Computed values

Compound & Symmetry & Functional & Result & experiment \\
\hline
LaMnC2 & Amm2 & r²SCAN & unscreened plasma energy of the conduction electrons 2.47 eV; lowest of the three principal unscreened plasma energies 1.78 eV; ħω of the lowest plasmon 13.57 eV; interband absorption onset energy 0.55 eV; solar absorptance α$_s$ (opaque) 59 %; visible transmittance T$_{vis}$ at a film thickness of 10 nm 28 % & - \\
YSc2Al6 & P6/mmm & r²SCAN & unscreened plasma energy of the conduction electrons 4.58 eV; lowest of the three principal unscreened plasma energies 3.73 eV; ħω of the lowest plasmon 15.04 eV; solar absorptance α$_s$ (opaque) 44 %; visible transmittance T$_{vis}$ at a film thickness of 10 nm 24 %; hyperbolic window width 0.00 eV & - \\
Ni$_5$AsSe$_2$ & I4/mmm & r²SCAN+rVV10 & unscreened plasma energy of the conduction electrons 3.53 eV; lowest of the three principal unscreened plasma energies 1.47 eV; ħω of the lowest plasmon 19.14 eV; plasmonic figure of merit −ε′/ε″ at 633 nm 0.45; solar absorptance α$_s$ (opaque) 43 %; visible transmittance T$_{vis}$ at a film thickness of 10 nm 31 % & - \\
LaTiNbIr2 & I-4m2 & r²SCAN & unscreened plasma energy of the conduction electrons 3.81 eV; lowest of the three principal unscreened plasma energies 2.57 eV; ħω of the lowest plasmon 12.83 eV; solar absorptance α$_s$ (opaque) 46 %; visible transmittance T$_{vis}$ at a film thickness of 10 nm 23 %; hyperbolic window width 0.00 eV & - \\
Ta$_2$MnFe$_3$ & P6$_3$/mmc & r²SCAN & unscreened plasma energy of the conduction electrons 2.21 eV; lowest of the three principal unscreened plasma energies 1.63 eV; ħω of the lowest plasmon 20.55 eV; plasmonic figure of merit −ε′/ε″ at 633 nm 0.00; solar absorptance α$_s$ (opaque) 37 %; visible transmittance T$_{vis}$ at a film thickness of 10 nm 15 % & - \\
Sc2NiB6 & Pbam & r²SCAN & unscreened plasma energy of the conduction electrons 2.75 eV; lowest of the three principal unscreened plasma energies 2.03 eV; ħω of the lowest plasmon 20.36 eV; solar absorptance α$_s$ (opaque) 50 %; visible transmittance T$_{vis}$ at a film thickness of 10 nm 31 %; hyperbolic window width 0.00 eV & - \\
Ni$_2$SnTe$_2$ & P6$_3$/mmc & r²SCAN+rVV10 & unscreened plasma energy of the conduction electrons 4.47 eV; lowest of the three principal unscreened plasma energies 2.77 eV; ħω of the lowest plasmon 17.50 eV; solar absorptance α$_s$ (opaque) 41 %; visible transmittance T$_{vis}$ at a film thickness of 10 nm 26 %; hyperbolic window width 0.00 eV & - \\
Pt & I4/mmm & r²SCAN & unscreened plasma energy of the conduction electrons 6.06 eV; lowest of the three principal unscreened plasma energies 5.93 eV; plasmonic figure of merit −ε′/ε″ at 633 nm 0.88; solar absorptance α$_s$ (opaque) 22 %; visible transmittance T$_{vis}$ at a film thickness of 10 nm 16 %; hyperbolic window width 0.00 eV & Pt (Fm-3m): plasma energy = 5.15 eV (Drude fit by eye to infrared optical constants) \\
Sc$_2$CoRh & P4/mmm & r²SCAN & unscreened plasma energy of the conduction electrons 3.46 eV; ħω of the lowest plasmon 12.28 eV; plasmonic figure of merit −ε′/ε″ at 633 nm 0.06; solar absorptance α$_s$ (opaque) 45 %; visible transmittance T$_{vis}$ at a film thickness of 10 nm 31 %; hyperbolic window width 0.00 eV & - \\
CoPd$_3$ & I4/mmm & r²SCAN & unscreened plasma energy of the conduction electrons 5.56 eV; lowest of the three principal unscreened plasma energies 4.78 eV; ħω of the lowest plasmon 7.70 eV; plasmonic figure of merit −ε′/ε″ at 633 nm 0.57; solar absorptance α$_s$ (opaque) 29 %; visible transmittance T$_{vis}$ at a film thickness of 10 nm 19 % & - \\
Pd$_8$Zn$_2$Al & C2/m & r²SCAN & unscreened plasma energy of the conduction electrons 4.46 eV; lowest of the three principal unscreened plasma energies 3.58 eV; plasmonic figure of merit −ε′/ε″ at 633 nm 0.41; solar absorptance α$_s$ (opaque) 36 %; visible transmittance T$_{vis}$ at a film thickness of 10 nm 24 %; hyperbolic window width 0.00 eV & - \\
Pr2BiO2 & I4/mmm & r²SCAN & unscreened plasma energy of the conduction electrons 4.28 eV; lowest of the three principal unscreened plasma energies 0.19 eV; ħω of the lowest plasmon 2.11 eV; above-plasmon transparency window width 0.49 eV; solar absorptance α$_s$ (opaque) 50 %; visible transmittance T$_{vis}$ at a film thickness of 10 nm 94 % & - \\